First-principles data

In experiments on unstrained NiGe (Pnma), the volume is 13.40 Å³/atom (diffraction).
Task: estimate the r2SCAN result for MnP-type NiGe (-1.5% uniaxial strain along [001]).
Answer: average volume per atom 13 Å^3/atom

Q: What does PBEsol give for NiPt4 (I4/m)?
A: The average volume per atom is 14 Å^3/atom.

Q: What does PBEsol give for RbHS (P2_1/m) (-1.5% biaxial strain in the (010) plane)?
A: The average volume per atom is 25 Å^3/atom.

Q: What does r2SCAN give for a disordered solid solution of GdDyO3 (Ia-3)?
A: The average volume per atom is 15 Å^3/atom.

Q: What does r2SCAN give for NaEu2S3 (Immm)?
A: The average volume per atom is 24 Å^3/atom.

As measured, Nd2MoO10Se2 (P-1) has a volume of 14.46 Å³/atom (293 K, diffraction).
Q: What does r2SCAN give for Nd2MoO10Se2 (P-1)?
A: The average volume per atom is 15 Å^3/atom.

Q: What does PET-OMAD-S (machine-learned potential) give for RhTi2 (I4/mmm) (-1.2% biaxial strain in the (001) plane)?
A: The average volume per atom is 15 Å^3/atom.

Experiment gives unstrained NpCo2 (Fd-3m) a volume of 14.56 Å³/atom (diffraction).
Task: estimate the LDA result for NpCo2 (Fd-3m) (+1.5% biaxial strain in the (001) plane) (remark: doubtful).
Answer: average volume per atom 13 Å^3/atom

Q: What does r2SCAN give for PdGe2 (Fm-3m)?
A: The average volume per atom is 18 Å^3/atom.

Measurements on WO2 (P21/c) find a volume of 11.09 Å³/atom (diffraction).
Task: estimate the BEEF-vdW result for WO2 (I4/mmm).
Answer: average volume per atom 10 Å^3/atom

Q: What does r2SCAN give for ScAg2BO4 (I-4)?
A: The average volume per atom is 12 Å^3/atom.

Experimentally, KLiSO4 (P63) has a volume of 14.12 Å³/atom (diffraction).
Task: estimate the B1WC result for KLiSO4 (I-4).
Answer: average volume per atom 16 Å^3/atom

Task: estimate the r2SCAN result for Mn3MoSm2Si4 (P-4m2).
Answer: average volume per atom 18 Å^3/atom

Task: estimate the PBEsol result for Co2TiSc (I4/mmm).
Answer: average volume per atom 14 Å^3/atom

Q: What does MACE-MPA-0 (machine-learned potential) give for Ti4CuBi2 (I4/mcm)?
A: The average volume per atom is 19 Å^3/atom.

Q: What does r2SCAN give for AuPt3B (C2/m)?
A: The average volume per atom is 15 Å^3/atom.